Calculations on TaPt [P4/mmm, #123] with r2SCAN yield a density of states at the Fermi energy including spin-orbit interaction of 0.49 per eV per atom and a cohesive energy Ec including the spin-orbit interaction of 7.02 eV/atom. With r2SCAN + SOC, we obtain for Li₅S₂Cl [P2₁/c, #14] a VB spin splitting of 0.00 meV, a valence-band spin-splitting coefficient α of 0.00 eV Å, a spin-splitting energy ΔE (CB) of 0.00 meV and a spin-splitting strength α in the conduction band of 0.00 eV Å. Calculations on a (101̄0) slab of NbP (niobium phosphide) [P6̄m2, #187] (top layer P, then Nb) with r2SCAN yield a work function φ of 5.57 eV. Calculations on 193Ir Mössbauer spectroscopy of Sc₂NiIr [P4/mmm, #123] with r2SCAN yield an Ir isomer shift δ (vs. Ir metal) of 1.36 mm/s. Measurements on BaMoO4 (I41/a) find a band gap of 4.43 eV (Urbach fit of absorption edge). With HSE06, we obtain for BaMoO₄ (barium molybdate) [P2₁/m, #11] a calculated band gap of 5.60 eV. Calculations on amorphous silicon-arsenic-tellurium-selenium (8 at.% Si, 27 at.% As, 30 at.% Te and 35 at.% Se) with r2SCAN with HSE06's shift (remark: a learned potential made the glass) yield a real part of the refractive index at 1550 nm of 3.296. With r2SCAN, we obtain for Y₂InSn₂ [P4/mbm, #127] an average partial charge on yttrium by Bader partitioning of 1.56 e, an average partial charge on indium by Bader partitioning of -0.45 e and an average partial charge on tin by Bader partitioning of -1.33 e. Calculations on Rb₂PbF₆ (rubidium hexafluoroplumbate) [P3̄m1, #164] with r2SCAN yield an electron density-of-states effective mass of 1.0 mₑ, a CB effective density of states at 300 K of 2.5e+19 cm^-3, a valence-band hole effective mass of 9.9 mₑ, a density of states effective mass of holes of 24 mₑ, a NV (300 K) of 3e+21 cm^-3 and a valence-band separation Ev1 − Ev2 of 0.00 eV. As measured, ZnTe (F-43m) has a defect level above the valence band of 60.5 meV (for Li, acceptor). With r2SCAN+rVV10 with HSE06 band edges, we obtain for Li_{Zn} in cubic zinc telluride an acceptor ionization energy (0/1−) of 0.07 eV and a charge-state transition level (0/1−) under the CBM of 2.24 eV. Calculations on CuCdSnO₄ [Imma, #74] with HSE06 yield a calculated band gap of 2.52 eV. Calculations on dolomite-type MgCdC₂O₆ [R3̄, #148] with LAK (remark: doubtful: it includes the strain energy of another functional's geometry) yield an E_form of -1.97 eV/atom. Calculations on K₃Al₂(PO₄)₃ [Pna2₁, #33] with HSE06 yield a calculated minimum vertical gap between the valence and conduction bands of 6.29 eV and a calculated band gap in the presence of spin-orbit coupling of 6.29 eV. With r2SCAN, we obtain for Sc₄CuZnGa₂ [R3̄m, #166] a minimum scandium–copper bond distance d_min of 2.82 angstrom, a minimum scandium–gallium bond distance d_min of 2.84 angstrom and a minimum scandium–zinc bond distance d_min of 2.89 angstrom. With r2SCAN, we obtain for MgMnSc4S8 [R3m] a phonon cutoff frequency of 409 cm⁻¹, a frequency of the uppermost LO branch as q → 0 of 406 cm⁻¹, a ⟨ωph⟩ of 219 cm⁻¹, a Debye temperature θD from the average phonon frequency of 420 K, a width of the widest forbidden frequency range between phonon bands of 12 cm⁻¹ and a ZPE of 40.8 meV/atom. Calculations on a (1̄11) slab of TeO₂ (tellurium dioxide) [P1̄, #2] (top layer O, then O and TeO₂) with r2SCAN+rVV10 yield an E_surf of 0.45 J m⁻². With PBEsol, we obtain for Sc₂S₃ (scandium sesquisulfide) [C2/c, #15] a lowest optical phonon frequency at Γ (imaginary shown as negative) of 108.3 cm⁻¹, an average lattice thermal conductivity at 300 K of 5.614 W/(m K) and a κl,avg (300 K, no isotope scattering) of 5.634 W/(m K). With r2SCAN, we obtain for BaMgPtAg [R3m, #160] a ρλ figure of merit along the worst transport axis of 37.2 ×10⁻¹⁶ Ω m². Calculations on Lu₂NS [R3m, #160] (on the lattice of Sc2NS) with r2SCAN yield a mean density of states in a window of roughly ±0.2 eV centred on EF of 0.349 states/eV per atom, an average Fermi velocity of 4.636 10⁵ m/s, a direction-averaged ωp of 3.933 eV, an ab-plane unscreened plasma frequency of 4.581 eV, a Drude ħω_p (c-axis component) of 2.106 eV and a direction-averaged ρλ of 16.33 10⁻¹⁶ Ω m². With r2SCAN, we obtain for PdNi2AgSn2 [Cmmm] (+2.4% biaxial strain in the (100) plane, other dimensions held) (remark: without LO-TO splitting) a maximum zone-center phonon frequency (no LO-TO splitting) of 213 cm⁻¹. Calculations on V₂C (divanadium carbide) [P3̄m1, #164] with r2SCAN yield an a-axis plasma energy of 2.7 eV and a ħω_p,c of 2.9 eV. As measured, AgInTe2 (I-42d) at ambient pressure has a band gap of 1.0 eV (approximate). With r2SCAN, we obtain for AgInTe2 [I-42d] (at 2 GPa) a calculated band gap of 0.63 eV. With r2SCAN shifted to the HSE06 gap, we obtain for LiSr₂CuP₂ [P6̄m2, #187] a calculated excess of the optical onset over the energy gap of 0.54 eV, a direct-transition absorption onset at α = 10 × 10⁴ cm⁻¹ of 2.65 eV, a coefficient of direct absorption for 589 nm light of 5.2 per μm and a maximum theoretical PV efficiency for a 0.5-micrometer-thick absorber (direct absorption only) of 18.1 %. As measured, VN (Fm-3m) has a Poisson's ratio of 0.256 (film, VRH average of measured elastic constants) and a bulk modulus of 267.7 GPa (film, from elastic constants measured by line-focus acoustic microscopy). As measured, VN (NaCl type, Fm-3m) has a shear modulus of 142 GPa. As measured, VN (cubic, Fm-3m) has a Young's modulus of 380 GPa (298 K) and a density of 6.11 g/cm³. Calculations on WC-type vanadium mononitride with r2SCAN yield a G-modulus of 279 GPa, an elastic modulus of 664 GPa, a Poisson ratio (ν) of 0.19, a mass per unit volume of 6.36 g/cm³, a bulk modulus (K) of 355 GPa and a universal anisotropy index A^U of 0.18. With vdW-DF3-opt2, we obtain for PtSSe [Pmn2₁, #31] a calculated minimum direct band gap of 0.540 eV. Calculations on ScCu5Al7 [Imm2] with r2SCAN yield an unscreened free-carrier plasma energy ħω_p of 4.56 eV, a minimum Drude plasma frequency over polarization directions of 3.94 eV, a lowest plasmon energy ħω_pl of 16.49 eV, a solar absorptance at zero transmittance of 36 %, a luminous transmittance of a 10 nm thick film of 14 % and a hyperbolic bandwidth of 0.00 eV. Calculations on Pd₃Sn [Pmmn, #59] with vdW-DF2 yield a mean density of states in a window of roughly ±0.2 eV centred on EF of 0.454 states/eV per atom. Calculations on BiCuO₃ [Pnma, #62] (at 300 K) with r2SCAN yield a lattice thermal conductivity κL of 4.8 W/(m K), an isotope-pure lattice thermal conductivity (LTC) of 4.8 W/(m K), a κL at 100 nm grain size of 3.3 W/(m K), a thermal diffusivity of the lattice of 2.1 mm²/s, a volumetric heat capacity at constant volume of 2.24 MJ/(m³ K) and a heat-capacity-weighted anharmonic phonon linewidth as a percentage of frequency of 1.8. With SOGGA, we obtain for a neutral Ba vacancy (16-fold site) in BaHBr2 [P2/m] (32-atom cell) (remark: doubtful: the moment doesn't fit the electron count, so bands are partly filled on this k-mesh) a calculated largest eigenvalue gap in the neighborhood of the Fermi level of 4.571 eV and a calculated energy separation between the highest filled and lowest empty states of 0.000 eV. Calculations on LiTlSrBr₄ [P2₁/m, #11] with r2SCAN+rVV10 yield a valence-band separation Ev1 − Ev2 of 0.00 eV. With r2SCAN, we obtain for La₁₃Gd₃O₂₄ [P1, #1] a mean Bader basin volume V_Bader of La of 20.0 Å^3, a mean Bader basin volume V_Bader of Gd of 15.9 Å^3 and a mean Bader basin volume V_Bader of O of 17.0 Å^3. Calculations on YCuOTe [P4/nmm, #129] with r2SCAN yield a mass per unit volume of 6.60 g/cm³, an E_hull (compound itself excluded from the hull) of 43 meV/atom and an E_coh of 5.30 eV/atom. Calculations on Ge₄SnSSe₄ [R3m, #160] with HISS (remark: doubtful: it relaxed to a cell whose proportions differ from the given one's by over 8%) yield a mean atomic volume of 24.4 Å³/atom.